According to HSE, the C_O–Ga_i pair in β-gallium sesquioxide in #12 (remark: C_O–Ga_i(+6) may not be converged) has a metastable transition level above valence band (+6/+5) of 1.64 eV and a metastable transition level below conduction band (+6/+5) of 2.54 eV.
According to GGA-PBEsol, Ag8Al in I4/mmm has a calculated band gap of 0.00 eV.
At the r2SCAN+rVV10 with HSE06 band edges level, the NdGaO3(001)/BaB2Se6(001) interface (remark: 4f levels left out) shows a valence offset (film less substrate) of -1.94 eV and a conduction offset (film less substrate) of 1.14 eV.
At the r²SCAN level, Hf_Sc⁰ in Sc2HfZn6 in #191 (pure-element reservoirs, 27-atom supercell) shows a formation energy of 0.43 eV.
At the r²SCAN level, Mg2Ir3Ge in #166 shows a mean Bader charge (Mg) of 1.65 e, a mean Bader charge (Ir) of -1.22 e and a mean Bader charge (Ge) of 0.38 e.
At the r²SCAN level, CsLiCdP2O7 in #26 shows a bulk modulus of 50 GPa.
At the r2SCAN shifted to the HSE06 gap level, Ca11Al14O32 in #5 shows a refractive index at long wavelengths of 1.58, an electronic permittivity of 2.49, a refractive index at 589 nm of 1.60, a birefringence at long wavelengths of 0.004, a birefringence at 589 nm of 0.004 and a Abbe number of 52.
According to r²SCAN, Ti3Pd2Si3 in Cmcm has a volume of 15.0 Å³/atom.
At the HSE level, zinc-blende Si0.5Ge0.5 (+1.2% uniaxial strain parallel to [001]) shows a calculated smallest direct gap of 2.389 eV, an energy relative to the unstrained cell of 1.177 meV/atom and a uniaxial stress, positive in tension of 1.480 GPa.
According to r²SCAN, Zr2CuGa3 in #8 has an elastic constant (C46) of -3.0 GPa.
At the r²SCAN level, Bi6TiV2O16 in C2 shows a shear modulus of 31.5 GPa, a Young's modulus of 80.3 GPa, a Poisson ratio of 0.27, a density of 7.58 g/cm³, a hydrostatic bulk modulus of 56.8 GPa and a universal anisotropy index of 1.4.
At the r²SCAN level, Ba2AgGe3 in #69 shows a resistivity times mean free path along worst axis of 210 ×10⁻¹⁶ Ω m².
At the r2SCAN+U level, Ni3Mn2W(PO4)6 in #1 shows an electron density of states mass of 3.3 m_e, an effective density of conduction states at 300 K of 1.5e+20 per cm³, a distance to the next conduction band of its spin of 0.24 eV, a distance to the conduction bottom of the other spin of 2.18 eV, a hole mass of 4.3 m_e and a hole density of states mass of 3.8 m_e.
According to r²SCAN, RhPd3Ge2 in Pmc21 has a volume of 14.7 Å³/atom.
At the r²SCAN level, Ag2Hg2Te3O12 in #14 shows an elastic constant (C46) of 4.5 GPa.
At the r²SCAN level, Co2SbAsS2 in #4 (+3% uniaxial strain parallel to [001]) (remark: without LO-TO splitting) shows a highest zone-center phonon frequency of 384 cm-1.
At the r2SCAN+rVV10 level, Sr2HfS4 in #61 shows a density of 4.46 g/cm³, an energy above competing phases of 61 meV/atom and a cohesive energy of 5.44 eV/atom.
According to GGA-PBEsol, dhcp Pd in P63/mmc (-0.8% uniaxial strain along [11-20]) has a volume of 14.5 Å³/atom. As measured, unstrained Pd (Fm-3m) has a volume of 14.71 Å³/atom (diffraction).
According to r²SCAN, Ti4Mo3Zn in #47 has a field gradient Vzz (Zn) of 3.09 ×10²¹ V/m², a field gradient's asymmetry (Zn) of 0.41, a quadrupole coupling size (Zn) of 9.11 MHz and a highest NQR line (Zn) of 2.65 MHz.
According to r2SCAN+rVV10, amorphous 60.3SnO2-14.1Ga2O3-14.1In2O3-11.5WO3 (mol%) (remark: a learned potential made the glass) has a density of 6.50 g/cm³.
At the r²SCAN level, K5AmO5 in #12 shows a mean Bader basin volume (K) of 19.9 Å³, a mean Bader basin volume (Am) of 15.9 Å³ and a mean Bader basin volume (O) of 17.2 Å³.
According to GGA-PBEsol, aluminum orthoarsenate (AlAsO4) in #20 has a bulk modulus of 14 GPa. Experimentally, AlAsO4 (low-quartz type, P3121) has a bulk modulus of 36 GPa (single crystal, single-crystal X-ray diffraction in diamond-anvil cell).
According to r2SCAN + SOC, holes in Al6Ge5 in R-3c (remark: The undoped crystal's own electrons and holes change the coefficient by 10 μV/K or more up to 10¹⁸ per cm³ at 600 K and up to 10¹⁹ at 900 K, and the second set's often at heavier doping and lower temperature too. Those values, of which some even have their sign reversed, hang on the gap, and on giving electrons and holes the same relaxation time. r2SCAN usually makes a gap too narrow. HSE06 gives these bands a gap of 0.78 eV) has a Seebeck coefficient at 600 K (doping 1e+18 per cm³) of 482 μV/K, a Seebeck coefficient at 600 K (doping 1e+19 per cm³) of 360 μV/K, a Seebeck coefficient at 600 K (doping 1e+20 per cm³) of 196 μV/K and a Seebeck coefficient at 600 K (doping 1e+21 per cm³) of 111 μV/K.
According to r²SCAN, Y2Zn3 in Cmcm has an electrons per atom (filled shells, Y 4d) of 2.5, a band centre from the Fermi level (filled shells, Y 4d) of -1.62 eV, an electrons per atom (filled shells, Zn 3d) of 9.9 and a band centre from the Fermi level (filled shells, Zn 3d) of -7.21 eV.